First-principles data

n = 2 Ruddlesden–Popper Sr3Ti2O7 was studied in r2SCAN, where its volume at 300 K equals 13.13 Å³/atom, its density at 300 K equals 4.96 g/cm³, its static bulk modulus equals 154 GPa and its bulk modulus at 0 K equals 149 GPa. As measured, it has a volume of 12.92 Å³/atom (diffraction).

HfTa3B4 in Pmm2 was studied in r2SCAN (remark: metallic, and in good metals electrons carry most of the heat), where its bulk over shear modulus equals 1.28, its longitudinal sound speed equals 6.36 km/s, its transverse sound speed equals 3.93 km/s, its mean sound speed equals 4.34 km/s, its Debye temperature equals 570 K and its minimum lattice thermal conductivity equals 1.5 W/(m K).

Within r2SCAN, Cs2CrTe3O12 in R-3m, no. 166 is found to have a field gradient Vzz (Cs) of 0.94 ×10²¹ V/m², a field gradient's asymmetry (Cs) of 0.05, a quadrupole coupling size (Cs) of 0.078 MHz, a highest NQR line (Cs) of 0.017 MHz, a field gradient Vzz (Cr) of -7.27 ×10²¹ V/m² and a field gradient's asymmetry (Cr) of 0.65.

TmIn3 in Pm-3m was studied in vdW-DF-cx, where its volume equals 23.4 Å³ per atom. In experiments on TmIn3 (Pm-3m), the volume is 23.53 Å³/atom (diffraction).